First-principles data

Task: estimate the PET-OMAD-S (machine-learned potential) result for Mg2Sb2Sr (space group P-3m1, no. 164).
Answer: softest optical mode frequency at q = 0 (negative if unstable) 75.05 1/cm, mean linear expansion coefficient α at room temperature 16.81 ppm/°C, α⊥c(300 K) 9.170 ppm/°C, αc at room temperature 32.09 ppm/°C, Grüneisen coefficient at a temperature of 300 K 1.430 and constant-pressure heat capacity at room temperature 121.60 J/(mol K)

Q: What does DFT-PBEsol give for InBP2 (space group R3m)?
A: The softest optical mode frequency at q = 0 (negative if unstable) is 81.14 1/cm, the mean linear expansion coefficient α at room temperature is 5.025 ppm/°C, the α⊥c(300 K) is 5.040 ppm/°C, the αc at room temperature is 4.995 ppm/°C, the Grüneisen coefficient at a temperature of 300 K is 0.643 and the constant-pressure heat capacity at room temperature is 82.20 J/(mol K).

Task: estimate the DFT-PBEsol result for alpha-Sc.
Answer: softest optical mode frequency at q = 0 (negative if unstable) 135.7 1/cm, mean linear expansion coefficient α at room temperature 8.972 ppm/°C, Grüneisen coefficient at a temperature of 300 K 0.883, constant-pressure heat capacity at room temperature 25.10 J/(mol K) and S(298.15 K) 34.01 J/(mol K)
Experiment gives it a linear thermal expansion coefficient of 10 10⁻⁶/K, a Grüneisen parameter of 1.16 (hcp (α), 298 K), a heat capacity of 6.1 cal/(mol K) (α, 298 K) and a standard entropy of 8.28 cal/(mol K) (α, 298 K).

Q: What does DFT-PBEsol give for C2SiW (space group P6_3mc, no. 186)?
A: The softest optical mode frequency at q = 0 (negative if unstable) is 57.54 1/cm, the mean linear expansion coefficient α at room temperature is 2.513 ppm/°C, the Grüneisen coefficient at a temperature of 300 K is 0.720, the constant-pressure heat capacity at room temperature is 68.56 J/(mol K) and the S(298.15 K) is 75.60 J/(mol K).

Task: estimate the DFT-PBEsol result for marcasite-type CuSe2.
Answer: softest optical mode frequency at q = 0 (negative if unstable) 61.46 1/cm, mean linear expansion coefficient α at room temperature 13.34 ppm/°C, Grüneisen coefficient at a temperature of 300 K 1.485, constant-pressure heat capacity at room temperature 74.25 J/(mol K) and S(298.15 K) 116.52 J/(mol K)

Task: estimate the DFT (LDA) result for ε-H2Ti (space group I4/mmm, no. 139) (at 12 GPa).
Answer: softest optical mode frequency at q = 0 (negative if unstable) 1283 1/cm, mean linear expansion coefficient α at room temperature 3.732 ppm/°C, Grüneisen coefficient at a temperature of 300 K 1.016, constant-pressure heat capacity at room temperature 25.650 J/(mol K) and S(298.15 K) 24.669 J/(mol K)
In the lab, H2Ti (Fm-3m) at ambient pressure shows a linear thermal expansion coefficient of 12.53 10⁻⁶/K (powder, 303 to 673 K, in-situ EXAFS). In the lab, H2Ti (I4/mmm) at ambient pressure shows a heat capacity of 30.3 J/(mol K) (298.15 K) and a standard entropy of 29.7 J/(mol K) (298.15 K).

Task: estimate the PET-OMAD-S (machine-learned potential) result for Be (space group P63/mmc) (at 6 GPa).
Answer: softest optical mode frequency at q = 0 (negative if unstable) 478.8 1/cm, mean linear expansion coefficient α at room temperature 8.034 ppm/°C, α⊥c(300 K) 8.085 ppm/°C, αc at room temperature 7.933 ppm/°C, Grüneisen coefficient at a temperature of 300 K 1.027 and constant-pressure heat capacity at room temperature 15.02 J/(mol K)
Experiment gives Be (P63/mmc) at ambient pressure a linear thermal expansion coefficient of 11 10⁻⁶/K (along c, 291 to 593 K, X-ray diffraction), a Grüneisen parameter of 1.17 (at normal volume (V/V0 = 1)) and a heat capacity of 16.44 J/(mol K) (298.15 K). Experiment gives Be (hcp, P63/mmc) at ambient pressure a linear thermal expansion coefficient of 11.6 10⁻⁶/K (293 K). Experiment gives Be (α, hcp, P63/mmc) at ambient pressure a linear thermal expansion coefficient of 12 10⁻⁶/K (in the basal plane, 293 K).

Task: estimate the PET-OMAD-S (machine-learned potential) result for sulvanite-type Cu3NbS4.
Answer: softest optical mode frequency at q = 0 (negative if unstable) 87.32 1/cm, mean linear expansion coefficient α at room temperature 11.73 ppm/°C, Grüneisen coefficient at a temperature of 300 K 0.805, constant-pressure heat capacity at room temperature 181.60 J/(mol K) and S(298.15 K) 241.60 J/(mol K)

Task: estimate the DFT-PBEsol result for hexagonal close-packed Y.
Answer: softest optical mode frequency at q = 0 (negative if unstable) 87.96 1/cm, mean linear expansion coefficient α at room temperature 7.192 ppm/°C, Grüneisen coefficient at a temperature of 300 K 0.671, constant-pressure heat capacity at room temperature 25.73 J/(mol K) and S(298.15 K) 44.37 J/(mol K)
In experiments on it, the linear thermal expansion coefficient is 10.6 10⁻⁶/K (hcp), the Grüneisen parameter is 1, the heat capacity is 26.5 J/(mol K) (298.15 K, evaluated compilation) and the standard entropy is 44.5 J/(mol K) (α, 298 K).

Task: estimate the PET-OMAD-S (machine-learned potential) result for Al2AsGaP2 (space group I-4m2, no. 119).
Answer: softest optical mode frequency at q = 0 (negative if unstable) 87.91 1/cm, mean linear expansion coefficient α at room temperature 3.620 ppm/°C, Grüneisen coefficient at a temperature of 300 K 0.486, constant-pressure heat capacity at room temperature 130.02 J/(mol K) and S(298.15 K) 154.32 J/(mol K)

Task: estimate the DFT-PBEsol result for GeSnSSe (space group R3m).
Answer: softest optical mode frequency at q = 0 (negative if unstable) 62.82 1/cm, mean linear expansion coefficient α at room temperature 13.80 ppm/°C, Grüneisen coefficient at a temperature of 300 K 1.125, constant-pressure heat capacity at room temperature 98.12 J/(mol K) and S(298.15 K) 166.88 J/(mol K)

Q: What does DFT-PBEsol give for AsSr (space group P-62m, no. 189)?
A: The softest optical mode frequency at q = 0 (negative if unstable) is 87.51 1/cm, the mean linear expansion coefficient α at room temperature is 13.06 ppm/°C, the Grüneisen coefficient at a temperature of 300 K is 1.270, the constant-pressure heat capacity at room temperature is 49.16 J/(mol K) and the S(298.15 K) is 80.56 J/(mol K).

Q: What does DFT-PBEsol give for W2Al3 (space group I4/mmm)?
A: The softest optical mode frequency at q = 0 (negative if unstable) is 111.8 1/cm, the mean linear expansion coefficient α at room temperature is 7.169 ppm/°C, the Grüneisen coefficient at a temperature of 300 K is 1.412, the constant-pressure heat capacity at room temperature is 114.60 J/(mol K) and the S(298.15 K) is 138.95 J/(mol K).

Task: estimate the DFT-PBEsol result for BrF4K (space group I4/mcm, no. 140).
Answer: softest optical mode frequency at q = 0 (negative if unstable) 68.93 1/cm, mean linear expansion coefficient α at room temperature 42.07 ppm/°C, Grüneisen coefficient at a temperature of 300 K 1.329, constant-pressure heat capacity at room temperature 139.80 J/(mol K) and S(298.15 K) 193.50 J/(mol K)

Task: estimate the DFT-PBEsol result for AlInN2 (space group R3m, no. 160).
Answer: softest optical mode frequency at q = 0 (negative if unstable) 139.2 1/cm, mean linear expansion coefficient α at room temperature 3.856 ppm/°C, α⊥c(300 K) 4.351 ppm/°C, αc at room temperature 2.865 ppm/°C, Grüneisen coefficient at a temperature of 300 K 0.816 and constant-pressure heat capacity at room temperature 71.24 J/(mol K)

Q: What does PET-OMAD-S (machine-learned potential) give for ferroelectric LiNbO3 (space group R3c) (at 4 GPa)?
A: The softest optical mode frequency at q = 0 (negative if unstable) is 151.0 1/cm, the mean linear expansion coefficient α at room temperature is 10.36 ppm/°C, the Grüneisen coefficient at a temperature of 300 K is 1.282, the constant-pressure heat capacity at room temperature is 95.15 J/(mol K) and the S(298.15 K) is 85.00 J/(mol K).
When LiNbO3 (R3c) at ambient pressure is measured, the linear thermal expansion coefficient is 10 10⁻⁶/K (273 to 673 K, mean linear coefficient) and the heat capacity is 88.5 J/(mol K) (single crystal). When LiNbO3 (hexagonal, R3c) at ambient pressure is measured, the standard entropy is 85.4 J/(mol K) (298 K).

Q: What does DFT-PBEsol give for Ga3Pt2 (space group P-3m1, no. 164)?
A: The softest optical mode frequency at q = 0 (negative if unstable) is 83.24 1/cm, the mean linear expansion coefficient α at room temperature is 11.93 ppm/°C, the Grüneisen coefficient at a temperature of 300 K is 2.211, the constant-pressure heat capacity at room temperature is 123.55 J/(mol K) and the S(298.15 K) is 198.35 J/(mol K).

Q: What does PET-OMAD-S (machine-learned potential) give for alpha-Li2O?
A: The softest optical mode frequency at q = 0 (negative if unstable) is 441.9 1/cm, the mean linear expansion coefficient α at room temperature is 21.21 ppm/°C, the Grüneisen coefficient at a temperature of 300 K is 1.392, the constant-pressure heat capacity at room temperature is 53.88 J/(mol K) and the S(298.15 K) is 37.05 J/(mol K).
Measurements on it find a linear thermal expansion coefficient of 33.6 10⁻⁶/K (300 to 1280 K, mean linear coefficient), a heat capacity of 54.1 J/(mol K) (298 K) and a standard entropy of 37.6 J/(mol K) (cubic, 298.15 K).

Q: What does PET-OMAD-S (machine-learned potential) give for CaF2 (space group Fm-3m, no. 225)?
A: The softest optical mode frequency at q = 0 (negative if unstable) is 250.0 1/cm, the mean linear expansion coefficient α at room temperature is 19.35 ppm/°C, the Grüneisen coefficient at a temperature of 300 K is 1.767, the constant-pressure heat capacity at room temperature is 67.83 J/(mol K) and the S(298.15 K) is 69.48 J/(mol K).
In the lab, CaF2 (Fm-3m) shows a linear thermal expansion coefficient of 19 10⁻⁶/K (approximate), a Grüneisen parameter of 1.89 (345 K), a heat capacity of 66.9 J/(mol K) (fluorite, single crystal, 296.5 K) and a standard entropy of 16.39 cal/(mol K) (fluorite, 298 K).

Task: estimate the DFT-PBEsol result for InGaAlP3 (space group Imm2).
Answer: softest optical mode frequency at q = 0 (negative if unstable) 72.44 1/cm, average ε∞ 10.05, mean linear expansion coefficient α at room temperature 3.567 ppm/°C, Grüneisen coefficient at a temperature of 300 K 0.511, constant-pressure heat capacity at room temperature 130.62 J/(mol K) and S(298.15 K) 161.88 J/(mol K)

Q: What does PET-OMAD-S (machine-learned potential) give for alpha-Ti (space group P63/mmc)?
A: The softest optical mode frequency at q = 0 (negative if unstable) is 135.9 1/cm, the mean linear expansion coefficient α at room temperature is 3.926 ppm/°C, the Grüneisen coefficient at a temperature of 300 K is 0.553, the constant-pressure heat capacity at room temperature is 23.33 J/(mol K) and the S(298.15 K) is 30.18 J/(mol K).
Measurements on Ti (P63/mmc) find a linear thermal expansion coefficient of 8.41 10⁻⁶/K (293 K, 99.9% Ti), a Grüneisen parameter of 1.09 (zero-pressure value), a heat capacity of 24.9 J/(mol K) (hcp, 293 K) and a standard entropy of 30.7 J/(mol K) (298.15 K, evaluated compilation).

Task: estimate the PET-OMAD-S (machine-learned potential) result for AgAl (space group I4_1/amd, no. 141).
Answer: softest optical mode frequency at q = 0 (negative if unstable) 109.1 1/cm, mean linear expansion coefficient α at room temperature 25.26 ppm/°C, α⊥c(300 K) 29.89 ppm/°C, αc at room temperature 16.00 ppm/°C, Grüneisen coefficient at a temperature of 300 K 3.083 and constant-pressure heat capacity at room temperature 50.48 J/(mol K)

Q: What does DFT-PBEsol give for 2H-AgCoO2?
A: The softest optical mode frequency at q = 0 (negative if unstable) is 41.92 1/cm, the mean linear expansion coefficient α at room temperature is 6.726 ppm/°C, the α⊥c(300 K) is 6.927 ppm/°C, the αc at room temperature is 6.324 ppm/°C, the Grüneisen coefficient at a temperature of 300 K is 1.306 and the constant-pressure heat capacity at room temperature is 75.08 J/(mol K).

Task: estimate the PET-OMAD-S (machine-learned potential) result for BeHgS2 (space group P-4m2, no. 115).
Answer: softest optical mode frequency at q = 0 (negative if unstable) 65.57 1/cm, mean linear expansion coefficient α at room temperature 6.984 ppm/°C, Grüneisen coefficient at a temperature of 300 K 0.832, constant-pressure heat capacity at room temperature 85.60 J/(mol K) and S(298.15 K) 116.44 J/(mol K)